[r2SCAN] rhombohedral Mg4CdS5 (R3m): formation enthalpy = -1.48 eV atom⁻¹
[r2SCAN+rVV10] SrRhSb (P21/c): formation enthalpy = -0.86 eV atom⁻¹
[PET-OMat-S (machine-learned potential)] triclinic AlIn3P2AsSb (P1): formation enthalpy = -0.25 eV atom⁻¹
[LDA] tetragonal Zn2AgGa (P4/mmm): formation enthalpy = 0.02 eV atom⁻¹
[r2SCAN] rhombohedral Sc4Rh2Au (R-3m): formation enthalpy = -0.82 eV atom⁻¹
[GAM] monoclinic IrSiSe (P21/c): formation enthalpy = -0.27 eV atom⁻¹
[r2SCAN] cubic ScZr3 (Pm-3m): formation enthalpy = 0.06 eV atom⁻¹
[r2SCAN+U] monoclinic vanadium pentoxide (C2/m): formation enthalpy = -2.29 eV atom⁻¹; vs experimental value: V2O5 (Pmmn): formation enthalpy -373 kcal/mol, or -2.31 eV/atom (298 K)
[PBEsol] rhombohedral titanium tin carbide (R3m): formation enthalpy = -0.80 eV atom⁻¹
[HSE06] Sc5Ga3 (P63/mcm): formation enthalpy = -0.58 eV atom⁻¹; vs experimental value: formation enthalpy -475.2 kJ/mol (powder, 298 K, direct synthesis calorimetry)
[r2SCAN] LaCuZrN2 (P4/nmm): formation enthalpy = -1.30 eV atom⁻¹
[r2SCAN] trigonal Nb3Co8Al (P3m1): formation enthalpy = -0.11 eV atom⁻¹
[revTPSS] cubic Laves phase ScCo2: formation enthalpy = -0.33 eV atom⁻¹; vs experimental value: formation enthalpy -97.49 kJ/mol (powder, direct synthesis calorimetry)
[r2SCAN] Ti3PdN (Imma): formation enthalpy = -1.12 eV atom⁻¹
[SCAN+rVV10] tetragonal Ag2LaSi2 (P4/mmm): formation enthalpy = -0.44 eV atom⁻¹
[r2SCAN] monoclinic AgAuS2 (P21/c): formation enthalpy = -0.12 eV atom⁻¹
[HSE06] rhombohedral BaSrPtSi (R3m): formation enthalpy = -0.74 eV atom⁻¹
[r2SCAN] monoclinic Ca3ScHf2P6 (C2/m): formation enthalpy = -1.43 eV atom⁻¹
[r2SCAN+U] orthorhombic Rb2MnO3 (Cmcm): formation enthalpy = -1.80 eV atom⁻¹
[r2SCAN] Sc2ZrAgN (P4/mmm): formation enthalpy = -0.94 eV atom⁻¹
[r2SCAN] tetragonal K2NaSbO4 (I-4): formation enthalpy = -1.72 eV atom⁻¹
[LDA] triclinic Ba3SrN4Br2 (P1): formation enthalpy = -1.67 eV atom⁻¹
[r2SCAN] hexagonal Sc4Al3 (P6/mmm): formation enthalpy = -0.34 eV atom⁻¹
[PBEsol] orthorhombic Cs2KMoBr3Cl3 (Fmm2): formation enthalpy = -1.53 eV atom⁻¹
[r2SCAN] orthorhombic Y2IrPtIn4 (Amm2): formation enthalpy = -0.78 eV atom⁻¹
[r2SCAN] tetragonal Ag5Zn4Al (P4/mmm): formation enthalpy = -0.03 eV atom⁻¹
[HSEsol] zinc-blende ZnS (F-43m): formation enthalpy = -0.98 eV atom⁻¹; vs experimental value: formation enthalpy -202.9 kJ/mol (sphalerite, 298 K)
[PBEsol] hexagonal dihafnium sulfide (P63/mmc): formation enthalpy = -1.12 eV atom⁻¹
[r2SCAN+rVV10] rhombohedral magnesium cyanamide (R-3m), spin-restricted: formation enthalpy = -0.80 eV atom⁻¹; vs experimental value: MgCN2 (R-3m): formation enthalpy -61 kcal/mol (298 K)
[HSE06+D3] orthorhombic CsPrHgSe3 (Cmcm): formation enthalpy = -1.45 eV atom⁻¹
[r2SCAN] triclinic CsK6Lu7Hf5O24 (P1): formation enthalpy = -3.27 eV atom⁻¹
[r2SCAN] CaMgCoSnS4 (Cmc21): formation enthalpy = -1.12 eV atom⁻¹